At the PBEsol level, Ti₆CdSn in Pmm2 (constrained to the Ti₆InSn lattice) shows a calculated energy band gap of 0.00 eV.
According to HSE06+SOC, valence-band holes in Ba₂Nb₂O₇ in Cmc2₁ has a Seebeck coefficient at 900 K and a carrier concentration of 1e+18 cm⁻³ of 784 μV K⁻¹, a Seebeck coefficient at 900 K and a carrier concentration of 1e+19 cm⁻³ of 586 μV K⁻¹, a Seebeck coefficient at 900 K and a carrier concentration of 1e+20 cm⁻³ of 387 μV K⁻¹ and a Seebeck coefficient at 900 K and a carrier concentration of 1e+21 cm⁻³ of 183 μV K⁻¹.
According to r²SCAN, CsLiI2 in Immm has an electron band mass of 0.37 m0.
At the r²SCAN level, BaAlGeF in P4/nmm shows a number of electrons in occupied 5p states per Ba atom of 5.9, a centroid of the occupied Ba 5p PDOS (E_F = 0) of -13.53 eV, a number of electrons in occupied 3p states per Al atom of 1.9, a centroid of the occupied Al 3p PDOS (E_F = 0) of -4.53 eV, a number of electrons in occupied 4s states per Ge atom of 1.4 and a centroid of the occupied Ge 4s PDOS (E_F = 0) of -7.92 eV.
According to optPBE-vdW, ringwoodite (dimagnesium silicate) has a mean atomic volume of 9.6 Å³/atom. In the lab, it shows a volume of 9.36 Å³/atom (diffraction).
At the HSE06 level, the tetragonal AgInSe₂(110)/cubic CdS(110) interface (remark: not checked against measurements) shows a VBO (AgInSe₂ relative to CdS) of 0.99 eV and a CBO (AgInSe₂ relative to CdS) of -0.23 eV.
According to r²SCAN, Pd₄PtSn in Cmmm has a hyperbolic window width of 0.00 eV and an average interband dielectric loss factor ε″ over the 800–2500 nm band of 46.
According to r²SCAN and r²SCAN+rVV10, PbO in Pmn21 (remark: signs depend on the cell's orientation) has an ionic contribution to the clamped EO tensor element r33 of -17.8 pm/V, an ionic contribution to the clamped EO tensor element r13 of -8.12 pm/V, an ionic contribution to the clamped EO tensor element r51 of -3.93 pm/V, an ionic contribution to the clamped EO tensor element r23 of 0.23 pm/V and an ionic contribution to the clamped EO tensor element r42 of 0.38 pm/V.
At the PET-OMat-S+D3(BJ) (machine-learned potential) level, LaYO₄ in Cm shows a lowest optical phonon frequency at Γ (imaginary shown as negative) of 114.2 cm^-1, an average κ_L at room temperature of 7.234 W m⁻¹ K⁻¹ and a direction-averaged lattice contribution to the thermal conductivity at room temperature with every element isotopically pure of 7.237 W m⁻¹ K⁻¹.
According to r²SCAN+U, CaLa₂FeO₆ in C2/m has a formation enthalpy of -2.98 eV atom⁻¹.
At the vdW-DF3-opt1 level, the (101) face of La₄YIn₅ in P4/mmm (11.2 Å thick film) shows a vacuum work function of 3.45 eV.
At the r²SCAN shifted to the HSE06 gap level, Li₇Ba₂CuN₄ in Imm2 shows a calculated absorption onset energy minus bandgap of 0.06 eV, a photon energy at which the direct absorption coefficient reaches 10 μm⁻¹ of 2.49 eV, an α_dir(589 nm) of 4.6 per μm and an ideal PCE at 0.5 μm absorber thickness (direct transitions only) of 31.2 %.